DFT results

r2SCAN+rVV10 gives RbBeScSe₃ (Cmcm) an energy above the convex hull of 0.0 meV atom⁻¹, a cohesive energy of the solid of 4.41 eV/atom and a D_calc of 4.21 g/cm³.
r²SCAN predicts that Zr5NiSb3 (P63/mcm) has a thermal expansion coefficient along the a axis at 300 K of 6.5 ×10⁻⁶ K⁻¹, a b-axis CTE at 300 K of 6.5 ×10⁻⁶ K⁻¹ and a c-axis CTE at 300 K of 16.9 ×10⁻⁶ K⁻¹.
r2SCAN+rVV10 shifted to the HSE06 gap predicts that TiS₂Cl₂ (C2/m) has a calculated energy difference ΔE (absorption onset minus band gap) of 0.09 eV, a direct optical absorption onset E_onset at 10 μm⁻¹ of 3.27 eV, a direct-transition absorption coefficient α(589 nm) of 1.5 per μm and an ideal PCE at 0.5 μm absorber thickness (direct transitions only) of 19.1 %.
HSE06+D3 gives 1T-SnSe2 (P-3m1) a calculated smallest direct band-gap energy Eg,dir of 1.84 eV, a D_calc of 6.21 g/cm³ and a formation energy with respect to competing phases of -63 meV atom⁻¹. In the lab, it shows a smallest direct gap of 1.62 eV (CdI2 type, single crystal, 300 K, forbidden direct transitions, optical absorption edge) and a density of 6.01 g/cm³ (trigonal).
r²SCAN predicts that CdHg₃Te₄ (P4̄m2) (with the lattice vectors of MgHg₃Te₄) (remark: without LO-TO splitting) has a highest phonon wavenumber at q = 0 (without LO–TO splitting) of 146 cm^-1.
r2SCAN+D3(BJ) gives CaClI (C2/m) (under uniaxial strain of +1.5% in the [001] direction) a frequency of the lowest Γ-point optical mode (negative values denote imaginary frequencies) of 42.75 cm^-1.
r²SCAN predicts that La₂CS (R3̄m) has a partial DOS of La 5d states at EF per eV and La atom of 0.045, a partial DOS of La 4f states at EF per eV and La atom of 0.003, a partial DOS of C 2p states at EF per eV and C atom of 0.16 and a partial DOS of S 3p states at EF per eV and S atom of 0.016.
r²SCAN predicts that tellurium dioxide (TeO₂) (C2) has an E_form of -1.0 eV/atom. Experiment gives TeO2 (P43212) a formation enthalpy of -322.7 kJ/mol (298.15 K).